Simulation summary

LiGdCl₄ [I4₁/a] was studied in r²SCAN, where its bulk modulus equals 42 GPa. V₅W₂Ir [I4/mmm] was studied in r²SCAN, where its imaginary part of the interband dielectric function at 3 eV equals 25 and its imaginary part of the interband dielectric function at 5 eV equals 12. RbPbTaO₄ [P2₁/m] was studied in r²SCAN, where its CBM effective mass equals 0.93 m₀. Within HSE06, Li₂ScZrSb₈O₁₅N [C2] is found to have a calculated band gap E_g of 3.09 eV. VO₂ [P-1] (evaluated at temperature T = 300 K) was studied in r²SCAN+U, where its κ_L,a equals 3.7 W m⁻¹ K⁻¹, its LTC along the b-axis equals 5.0 W m⁻¹ K⁻¹ and its phonon thermal conductivity parallel to c equals 4.5 W m⁻¹ K⁻¹. When VO2 (P21/c) is measured, the thermal conductivity is 3.5 W/(m K) (polycrystal, 99% dense, 295 K, laser flash). tetrarooseveltite (BiAsO₄) was studied in PBEsol, where its formation energy per atom equals -1.39 eV/atom. In the lab, BiAsO4 (phase not stated) shows a formation enthalpy of -795.21 kJ/mol (298.15 K). Within r²SCAN, CoIrPd [Pmmn] is found to have a Co 3d orbital occupancy per atom of 7.6, a normalized first moment of the occupied Co 3d projected density of states about E_F of -2.60 eV, an Ir 5d orbital occupancy per atom of 7.9, a normalized first moment of the occupied Ir 5d projected density of states about E_F of -3.82 eV, a Pd 4d orbital occupancy per atom of 9.3 and a normalized first moment of the occupied Pd 4d projected density of states about E_F of -3.16 eV. Within r²SCAN, BaGe2O5 [Cmce] (at 600 K) is found to have a cutoff frequency for 50% of the phonon heat transport in 100 nm grains of 73 1/cm and a cutoff frequency for 90% of the phonon heat transport in 100 nm grains of 367 1/cm. Vac(Cd) in CdTe (under the most favorable growth conditions for the defect) was studied in r²SCAN+rVV10 with HSE06 band edges, where its formation energy (charge +2, Fermi level at VBM) equals 1.71 eV, its formation energy (charge -1, Fermi level at VBM) equals 2.05 eV and its formation energy (charge -2, Fermi level at VBM) equals 2.68 eV. Within optB86b-vdW, a (100) film of HfAgZn (about 8 Å thick (on the ordered crystal's own axes), with Au for the outermost Ag) is found to have an electron work function of 4.19 eV. Within r²SCAN, Sr2CuNSe [P4/mmm] is found to have an energy above the ground-state hull of 98 meV per atom, an atomization energy per atom of 4.14 eV/atom and a ρ_calc of 5.21 g cm⁻³. CaZnGeO₄ [Cmcm] was studied in r²SCAN, where its energy above the ground-state hull equals 36 meV per atom, its atomization energy per atom equals 4.93 eV/atom and its ρ_calc equals 4.49 g cm⁻³.